DFT results

[r2SCAN+U] orthorhombic Fe2O3 (ferric oxide) (space group Pnnm, no. 58): density = 4.37 g/cm³; vs expt.: Fe2O3 (trigonal, R-3c): density 5240 kg/m³ (293 K)
[rev-vdW-DF2] tetragonal SrPd2Sn2 (space group I4/mmm, no. 139): lowest optical phonon at the zone centre (negative if imaginary) = -40.01 cm⁻¹
[HSE06] hexagonal boron nitride, Al on the B site (remark: some electrons of Al_B(-2) may be the host's own): metastable transition level above valence band (-1/-2) = 5.15 eV, metastable transition level below conduction band (-1/-2) = 0.40 eV
[HSE06] tetragonal FePt2Cd (space group P4/mmm, no. 123): formation energy = -0.52 eV per atom
[r2SCAN] hexagonal Ti2TaZn6 (space group P6/mmm, no. 191): plasma frequency = 3.00 eV, rms Fermi velocity = 3.05 ×10⁵ m/s, resistivity times mean free path = 17.8 ×10⁻¹⁶ Ω m², lowest plasma frequency = 2.01 eV, highest plasma frequency = 4.35 eV, resistivity times mean free path along best axis = 8.97 ×10⁻¹⁶ Ω m²
[r2SCAN] tetragonal MnRhAu2 (space group P4/mmm, no. 123): interband ε2 (3 eV) = 15, interband ε2 (5 eV) = 5.8
[HSE06] monoclinic Ag2UO2(SeO3)2 (space group P2_1/c, no. 14): computed least direct gap = 3.27 eV, computed band gap with spin-orbit coupling = 3.01 eV, computed least direct gap with spin-orbit coupling = 3.01 eV
[r2SCAN] SrCa2(TeO3)3 (space group P21): energy above hull = 6 meV/atom, cohesive energy = 4.68 eV/atom, density = 4.33 g/cm³, formation energy with spin-orbit coupling = -2.109 eV/atom
[r2SCAN+rVV10] orthorhombic Ag3AsSe4(110) surface (space group Pmn2_1, no. 31): surface energy = 0.35 J/m²
[HSE06] chalcopyrite-type BeSiP2, Si interstitial: transition level above valence band (+2/0) = 1.21 eV, transition level below conduction band (+2/0) = 0.66 eV, transition level above valence band (0/-2) = 1.75 eV, transition level below conduction band (0/-2) = 0.13 eV
[r2SCAN] monoclinic Ti4NbN (space group C2/c, no. 15): shear modulus = 52.3 GPa, Young's modulus = 141 GPa, Poisson ratio = 0.34, density = 5.42 g/cm³, hydrostatic bulk modulus = 148 GPa, universal anisotropy index = 1.7
[r2SCAN] monoclinic Ca2YNpN4 (space group P2/m, no. 10): energy above hull = 8 meV/atom, cohesive energy = 5.56 eV/atom, density = 6.47 g/cm³, formation energy with spin-orbit coupling = -1.608 eV/atom
[r2SCAN] monoclinic Fe2Pd2Au (space group C2/m, no. 12) (remark: metallic, and in good metals electrons carry most of the heat): bulk over shear modulus = 3.55, longitudinal sound speed = 4.43 km/s, transverse sound speed = 2.00 km/s, mean sound speed = 2.26 km/s, Debye temperature = 275 K, minimum lattice thermal conductivity = 0.79 W/(m K)
[HSE06] tetragonal Ag2BeSiS4 (space group I-42m, no. 121): computed band gap = 2.71 eV
[r2SCAN] Sc2InAl (space group I4/mmm): colour CIELAB (L*) = 75, colour CIELAB (a*) = 1, colour CIELAB (b*) = 0.00, colour CIELAB (C*) = 1
[HSE06] cubic LiScRhAs (space group F-43m, no. 216): computed smallest direct gap = 1.142 eV, hole mass (harmonic mean over directions) = 0.251 m_e
[HSE06] CrAsTe (space group Pca21): computed band gap = 1.04 eV
[r2SCAN+U] CrV(P2O7)2 (space group P1): elastic constant (C44) = 76.5 GPa, elastic constant (C55) = 68.5 GPa, elastic constant (C66) = 36.6 GPa, elastic constant (C14) = -4.2 GPa, elastic constant (C15) = -1.6 GPa, elastic constant (C16) = 23.1 GPa
[r2SCAN + spin-orbit coupling] orthorhombic SrYCuSe2S (space group Cmcm, no. 63): undoped conductivity over relaxation time (a, 900 K) = 0.0024 ×10¹⁸ per Ω m s, undoped conductivity over relaxation time (b, 900 K) = 0.0012 ×10¹⁸ per Ω m s, undoped conductivity over relaxation time (c, 900 K) = 0.00088 ×10¹⁸ per Ω m s
[r2SCAN shifted to the HSE06 gap + spin-orbit coupling] orthorhombic Rb4AtBr3 (space group Cmmm, no. 65): refractive index at long wavelengths = 1.66, electronic permittivity = 2.76, refractive index at 589 nm = 1.70, birefringence at long wavelengths = 0.002, birefringence at 589 nm = 0.003, Abbe number = 26
[AMSET without the carriers' screening of phonons (r2SCAN's bands fitted to HSE06's, with spin-orbit coupling)] cubic NbFeSb (niobium iron antimonide) (space group F-43m, no. 216), temperature: 300, bands: hse06, carriers: electrons, doping: 19: Seebeck coefficient with 10¹⁹ electrons per cm³ at 300 K by AMSET = -223 μV/K, peak power factor with electrons at 300 K by AMSET = 25.1 μW/(cm K²), peak power factor with electrons at 300 K by AMSET along the best axis = 25.1 μW/(cm K²), ratio of the best axis's peak power factor with electrons at 300 K by AMSET to the worst axis's at that doping = 1.0, peak figure of merit with electrons at 300 K for an assumed lattice = 0.53
[PBEsol+DMFT] Hf2NbRh6Zn3 (space group Immm): largest lasting moment of a d shell in the paramagnet = 0.129 μB, largest instantaneous moment of a d shell = 1.680 μB, mass enhancement of the quasiparticles = 1.092
[optPBE-vdW] rhombohedral graphite (carbon), P = 4.5 GPa: volume = 8.3 Å³ per atom; vs expt.: C (R-3m) at ambient pressure: volume 8.74 Å³/atom (diffraction)
[HSE06] CaLa2PdPt2Sn3 (space group Amm2): computed band gap = 0.00 eV
[MACE-MPA-0 (machine-learned potential)] tetragonal V4MoAl (space group P4/mmm, no. 123): lowest optical phonon at the zone centre (negative if imaginary) = 89.15 cm⁻¹
[vdW-DF] Hf2VPd9 (space group P4/mmm), neutral Pd-on-Hf antisite, 24-atom cell, from the pure elements (remark: doubtful: it includes the strain energy of another functional's geometry): formation energy = 2.51 eV
[HSE06] tetragonal K3Cu2PdF9 (space group P4/mmm, no. 123): computed least direct gap = 3.26 eV
[PBEsol] rhombohedral TiGaCl6 (space group R-3, no. 148): density of states within about 0.2 eV of the Fermi level = 0.320 states/eV per atom, shear modulus (Hill average) = 25.21 GPa, Young's modulus (Hill average) = 59.02 GPa, elastic constant C11 = 54.57 GPa, elastic constant C12 = 5.30 GPa, elastic constant C13 = 20.90 GPa
[r2SCAN] orthorhombic La8CoNiRh2 (space group Cmmm, no. 65): electrons per atom (filled shells, La 5d) = 2.1, band centre from the Fermi level (filled shells, La 5d) = -1.72 eV, electrons per atom (filled shells, La 4f) = 0.2, band centre from the Fermi level (filled shells, La 4f) = -1.88 eV, electrons per atom (filled shells, Co 3d) = 7.9, band centre from the Fermi level (filled shells, Co 3d) = -1.79 eV
[DD-RSH-CAM] α-Si3N4 (space group P31c), B on N's site, site 2a at 0 0 0.29: zero phonon line (hole capture at charge -1) = 4.70 eV, relaxation energy (hole capture at charge -1) = 1.30 eV, mean phonon energy (hole capture at charge -1) = 69 meV, lower bound on the Huang Rhys factor (hole capture at charge -1) = 18.8, classical barrier to nonradiative capture (hole capture at charge -1) = 2.22 eV, emission peak if radiative (hole capture at charge -1) = 3.40 eV
[r2SCAN] orthorhombic Sr3Au5 (space group Cmcm, no. 63): mean Bader charge (Sr) = 1.43 e, mean Bader charge (Au) = -0.86 e
[r2SCAN+rVV10] NaVP2Se6 (space group C2): formation energy = -0.58 eV per atom